Simulation summary

- Ga$_{3}$In$_{3}$Mg (space group R$\bar{3}$): r²SCAN volume 21.7 Å³ per atom
- Al$_{11}$PtSr (space group C2/m): r²SCAN volume 17.6 Å³ per atom
- AuRbTe$_{4}$ (space group C2/c): r2SCAN+rVV10 volume 36.9 Å³ per atom
- Al$_{2}$Ti$_{2}$Ag$_{3}$Co (space group C222): MACE-MPA-0 (machine-learned potential) volume 15.7 Å³ per atom
- InAgPd2Sc4 (space group R-3m), -0.5% biaxial strain parallel to (11-20): PET-OMat-S (machine-learned potential) volume 19.7 Å³ per atom
- C$_{5}$H$_{6}$FN$_{3}$O$_{3}$ (space group P2$_{1}$/m): r2SCAN+rVV10 volume 9.2 Å³ per atom; vs measured: volume = 9.76 Å³/atom (150 K, diffraction)
- TiTaMoIr (space group F-43m): GGA-PBEsol volume 15.4 Å³ per atom
- CoAsO4 (space group I41md): r2SCAN+U volume 8.9 Å³ per atom
- RhTl$_{2}$F$_{6}$ (space group Fm$\bar{3}$m), -2% axial strain in the [110] direction: r²SCAN volume 17.2 Å³ per atom
- Ca$_{4}$SrSe$_{5}$ (space group C2/m): r2SCAN+rVV10 volume 26.7 Å³ per atom
- Pt$_{3}$ReY$_{2}$Si$_{4}$ (space group P$\bar{4}$m2): LDA volume 16.5 Å³ per atom
- TiSiC2 (space group P-4m2), -2% uniaxial strain along [001]: r²SCAN volume 11.6 Å³ per atom
- ZnAu$_{2}$Ba$_{8}$ (space group P1): r²SCAN volume 48.4 Å³ per atom
- Sc4Fe3Al16 (space group P4/mmm): r²SCAN volume 16.5 Å³ per atom
- Ba$_{7}$KSb$_{3}$Te$_{3}$ (space group R3): r2SCAN+rVV10 volume 40.5 Å³ per atom
- Mo6IrGe (space group Pm-3): r²SCAN volume 15.2 Å³ per atom
- Mn$_{19}$Co$_{4}$S$_{14}$ (space group P$\bar{4}$m2): r²SCAN volume 18.9 Å³ per atom
- stannite-type copper cadmium tin selenide, -3.6% biaxial strain parallel to (100): LDA volume 22.9 Å³ per atom; vs measured: unstrained Cu2CdSnSe4 (I-42m): volume = 24.26 Å³/atom (diffraction)
- Rh$_{3}$Ta (space group R$\bar{3}$m): r²SCAN volume 14.4 Å³ per atom; vs measured: Rh3Ta (Pm-3m): volume = 14.38 Å³/atom (diffraction)
- La2WCrC3 (space group Cm): r²SCAN volume 16.0 Å³ per atom
- Pt$_{4}$PdCo (space group P4/mmm): r²SCAN volume 14.6 Å³ per atom
- K$_{3}$HCl$_{2}$ (space group P$\bar{3}$m1): r2SCAN+rVV10 volume 27.9 Å³ per atom
- Os$_{3}$Ge$_{4}$As$_{3}$ (space group Im$\bar{3}$m): r²SCAN volume 16.5 Å³ per atom
- CaSeO4 (space group Cmce): r²SCAN volume 13.8 Å³ per atom
- YNiRh4Ga2 (space group P4/mmm): r²SCAN volume 14.7 Å³ per atom
- MnCrTa (space group Imma): r²SCAN volume 13.7 Å³ per atom
- NaAs (space group Immm): r²SCAN volume 22.8 Å³ per atom
- Zr$_{4}$Mg$_{5}$ (space group I4/mmm): GGA-PBEsol volume 22.2 Å³ per atom
- GaPtPdHf (space group F$\bar{4}$3m): r²SCAN volume 16.4 Å³ per atom
- MgCd3S3Se (space group Pmmm), -0.75% biaxial strain in the (100) plane: r²SCAN volume 20.2 Å³ per atom
- MgHg$_{2}$PbTe$_{3}$S (space group P1): r²SCAN volume 33.6 Å³ per atom
- TlNi$_{2}$Pd (space group P4/mmm): HSE03 (remark: doubtful) volume 15.4 Å³ per atom